{"formula": "LuMn2Ge2", "sg": "I4/mmm", "xc": "DFT (PBEsol)", "electron-phonon resistivity at 300 K [uOhm cm]": 90.0}
{"formula": "TlCoUSe3", "sg": "Cmcm", "xc": "r²SCAN+rVV10", "calculated minimum direct band gap [eV]": 0.67, "calculated electronic band gap Eg with SOC included [eV]": 0.51}
{"formula": "Ba2InO4", "sg": "I4/mmm", "xc": "r²SCAN+rVV10", "net magnetization [Bohr magnetons per atom]": 0.14}
{"formula": "C20H22O4", "sg": "C2", "observed": "volume = 9.49 Å³/atom (200 K, diffraction)", "xc": "r²SCAN+rVV10", "volume per atom [A^3/atom]": 8.8}
{"formula": "TcOCl2", "sg": "C2/m", "xc": "r²SCAN+rVV10", "O quadrupolar coupling magnitude [MHz]": 0.129, "highest nuclear quadrupole resonance frequency of oxygen [MHz]": 0.037}
{"formula": "Ag2MgGeS4", "sg": "Pmn21", "case": "electrons", "xc": "HSE06 with spin–orbit coupling", "Seebeck coefficient (1e+18 cm⁻³ doping, 600 K) [μV K⁻¹]": -404, "Seebeck coefficient (1e+19 cm⁻³ doping, 600 K) [μV K⁻¹]": -214, "Seebeck coefficient (1e+20 cm⁻³ doping, 600 K) [μV K⁻¹]": -73}
{"formula": "n = 2 Ruddlesden–Popper Sr3Ti2O7", "case": "+2.25% shear deformation between [100] and [001]", "xc": "r²SCAN+D3(BJ)", "remark": "without LO-TO splitting", "highest Γ-point phonon frequency [cm⁻¹]": 699}
{"formula": "KNaCuF6", "sg": "P312", "xc": "r2SCAN meta-GGA", "volume per atom [A^3/atom]": 15.9}
{"formula": "ferroelectric RbH2AsO4", "xc": "r2SCAN meta-GGA", "r2SCAN Eg w/o SOC [eV]": 4.83}
{"formula": "CsTl2In3I6", "sg": "C2/m", "xc": "r²SCAN+rVV10", "average partial charge on cesium by Bader partitioning [e]": 0.80, "average partial charge on thallium by Bader partitioning [e]": 0.59, "average partial charge on indium by Bader partitioning [e]": 0.61, "average partial charge on iodine by Bader partitioning [e]": -0.63}
{"formula": "In4AlP4As", "sg": "I-4m2", "xc": "DFT (PBEsol)", "directionally averaged hole effective mass (harmonic mean) [mₑ]": 0.143, "polycrystalline shear modulus in the Voigt-Reuss-Hill approximation [GPa]": 33.00, "modulus of elasticity (Hill average) [GPa]": 85.24, "elastic stiffness coefficient c11 [GPa]": 120.2, "elastic stiffness coefficient c12 [GPa]": 31.73}
{"formula": "Sc5O", "sg": "C2/c", "xc": "r2SCAN meta-GGA", "zz component of the O electric-field-gradient tensor in its principal axis system [×10²¹ V/m²]": 1.25, "(Vxx − Vyy)/Vzz at the O site": 0.88, "O quadrupolar coupling magnitude [MHz]": 0.774, "highest nuclear quadrupole resonance frequency of oxygen [MHz]": 0.209}
{"formula": "Ti2CrAg", "sg": "P4/mmm", "xc": "r2SCAN meta-GGA", "wavelength at the reflectance minimum [nm]": 420, "reflectance at the dip [%]": 51}
{"formula": "Rb2K2RuO4", "sg": "C2/m", "xc": "r2SCAN meta-GGA", "elastic stiffness constant C46 [GPa]": 0.7}
{"formula": "Pt5Cu2Ga", "sg": "Pbam", "xc": "r2SCAN meta-GGA", "Pt-5d N(EF) per eV per Pt atom": 0.59, "Cu-3d N(EF) per eV per Cu atom": 0.30, "Ga-4s N(EF) per eV per Ga atom": 0.068, "Ga-4p N(EF) per eV per Ga atom": 0.27}
{"formula": "Sr4OCl6", "sg": "P63mc", "xc": "r²SCAN+rVV10", "splitting of the top two valence bands [eV]": 0.00}